fcc Ni: theory against experiment

Lattice constant a. Calculations give 3.453 Å with HSE06+D3, 3.461 Å with HSEsol, 3.424 Å with LDA, 3.463 Å with PBEsol, 3.518 Å with PBE, 3.478 Å with r2SCAN, 3.461 Å with AM05, 3.478 Å with PBE+D3, 3.51 Å with HSE06, 3.509 Å with PBE0, 3.577 Å with BLYP, 3.478 Å with r2SCANh, 3.466 Å with OFR2 and 3.543 Å with revPBE. In the lab it is 3.524 Å (fcc), 3.52 Å (fcc, 298 K), 3.51 Å (fcc) and 3.524 Å (fcc, 298 K).

Thermal expansion at 300 K. Calculations give 10.9 10⁻⁶/K with r2SCAN. In the lab it is 13 10⁻⁶/K (at 300 K).

Bulk modulus. Calculations give 180 GPa with RPBE, 192 GPa with PET-OMat, Reuss's bound at 300 K, on a structure that the potential relaxed and DFT didn't, 220 GPa with vdW-DF-cx, 188 GPa with MEAM (force field), 211 GPa with vdW-DF3-opt2, 196.7 GPa with PBE, 219 GPa with PBE+D3, 257 GPa with LDA, 216.1 GPa with MACE-MPA-0 (machine-learned potential), 228.3 GPa with PBEsol, 216.5 GPa with SevenNet-l3i5 (machine-learned potential), 196 GPa with PW91, 216.1 GPa with CHGNet 0.3.0 (machine-learned potential) and 219 GPa with r2SCAN. Measurements give 186 GPa.

Poisson's ratio. Calculations give 0.287 with MEAM (force field), 0.304 with PET-OMat-S (machine-learned potential), 0.296 with rVV10, 0.289 with r2SCAN, 0.307 with BLYP, 0.287 with r2SCANh, 0.289 with BEEF-vdW, 0.291 with r2SCAN+rVV10, 0.275 with LAK, 0.296 with PBEsol, 0.298 with optB86b-vdW, 0.307 with LDA, 0.293 with PBE and 0.299 with PW91. Measurements give 0.304 (A1 (fcc)), 0.306 (isotropic, unmagnetised) and 0.31 (polycrystal, 295 K).

Heat capacity at 300 K. Calculations give 24.2 J/(K mol Ni) with r2SCAN. In the lab it is 26.1 J/(mol K) (heat capacity, fcc, 298 K).

Volume. Calculations give 10.92 Å³/atom with MEAM (force field), 10.48 Å³/atom with TPSS, 10.52 Å³/atom with PBE+D3, 10.74 Å³/atom with PBE+rVV10L, 10.8 Å³/atom with PBE0, 10.81 Å³/atom with HSE06, 11.15 Å³/atom with BEEF-vdW, 10.03 Å³/atom with LDA, 10.75 Å³/atom with CHGNet 0.3.0 (machine-learned potential), 10.38 Å³/atom with PBEsol, 10.35 Å³/atom with PBE+D2, 10.42 Å³/atom with r2SCAN+D4, 10.88 Å³/atom with PBE and 10.52 Å³/atom with r2SCAN. Measurements give 10.94 Å³/atom (diffraction) and 10.94 Å³/atom (293 K, diffraction).

Debye temperature. Calculations give 527.4 K with LDA, 532 K with revTPSS, 517.5 K with PBEsol, 515.4 K with r2SCAN, 506 K with vdW-DF-cx, 465.9 K with SevenNet-l3i5 (machine-learned potential), 492.5 K with optB86b-vdW, 493 K with vdW-DF3-opt2, 421 K with vdW-DF2, 417.9 K with CHGNet 0.3.0 (machine-learned potential), 470 K with BEEF-vdW, 463.2 K with ADP (force field), 473.3 K with revPBE and 523 K with revPBE+D3. Experiment gives 450 K (low-temperature value), 440 K (calorimetric) and 375 K (fcc, mean value).

C44. Calculations give 143.8 GPa with LAK, 157.9 GPa with LDA, 178.2 GPa with SCAN, 159 GPa with revPBE+D3, 152.5 GPa with AM05, 141.9 GPa with vdW-DF-cx, 123.8 GPa with SevenNet-l3i5 (machine-learned potential), 129.5 GPa with PBE, 122 GPa with BEEF-vdW, 146.3 GPa with r2SCAN, 148.9 GPa with PBEsol, 156 GPa with r2SCAN+D3, 135 GPa with PBE+rVV10L and 134.9 GPa with optB86b-vdW. Experiment gives 125 GPa (cubic, single crystal, 298 K).

Cohesive energy. Calculations give 4.65 eV/atom with r2SCAN, 4.76 eV/atom with PBE and 4.91 eV/atom with r2SCAN+rVV10. Experiment gives 101 kcal/mol, or 4.38 eV per atom (fcc).

Transverse speed of sound. Calculations give 3.432 km/s with LDA, 3.216 km/s with RPBE, 3.609 km/s with SCAN, 3.3 km/s with vdW-DF3-opt2, 3.398 km/s with r2SCAN, 2.9 km/s with vdW-DF2, 3.188 km/s with PW91, 3.257 km/s with rev-vdW-DF2, 3.409 km/s with AM05, 3.248 km/s with PBE, 3.509 km/s with LAK, 2.97 km/s with BLYP, 3.207 km/s with PET-OMat-S (machine-learned potential) and 2.753 km/s with CHGNet 0.3.0 (machine-learned potential). In the lab it is 3078 m/s, or 3.078 km/s (293 K, unmagnetized, hard), 3 km/s (approximate) and 2.96 km/s (polycrystal, 293 K).